When MgO6Pb2U (space group P2_1/c) is calculated with r²SCAN, the compression modulus is 85 GPa.
When BaMg2Pt (space group R3m) is calculated with GGA-PBEsol, the compression modulus is 38 GPa.
When S5SeSn2Zr (space group P3m1) is calculated with DFT-LDA, the compression modulus is 42 GPa.
We ran r²SCAN on Ge3InSr2Zn4 (space group P-4m2) and found that its compression modulus is 62 GPa.
We ran SevenNet-l3i5 (machine-learned potential) on Ti5TaN6 (space group C2/m) and found that its compression modulus is 296 GPa.
When manganese tungsten oxide (space group P2/c) is calculated with r2SCANh, the compression modulus is 143 GPa. Measurements on it find a bulk modulus of 131 GPa (single crystal, high-pressure single-crystal diffraction of Macavei and Schulz).
When Sc3MgN (space group Pm-3m) is calculated with r²SCAN, the compression modulus is 96 GPa.
We ran r2SCAN+rVV10 on LiSe4Ta2 (space group Pnnm) and found that its compression modulus is 58 GPa.
When La2NiPtGe4 (space group C2/m) (2 + 2 superlattice) is calculated with SevenNet-l3i5 (machine-learned potential), the compression modulus is 87 GPa.
We ran SevenNet-0 (machine-learned potential) on FeIr7 (space group Fm-3m) (remark: not the ground state) and found that its compression modulus is 357 GPa.
We ran MACE-MPA-0 (machine-learned potential) on CuMnNi6 (space group P4/mmm) and found that its compression modulus is 178 GPa.
We ran r²SCAN on CuIn4 (space group P4/mmm) and found that its compression modulus is 54 GPa.
When Pd2Rh5Ru (space group I4/mmm) is calculated with r²SCAN, the compression modulus is 256 GPa.
We ran r²SCAN on BaNiZnGa2 (space group P4/mmm) and found that its compression modulus is 64 GPa.
We ran r2SCAN+rVV10 on AsHf2Se2 (space group R-3m) and found that its compression modulus is 49 GPa.
We ran r²SCAN on Nb2Zn3Al (space group R-3m) and found that its compression modulus is 156 GPa.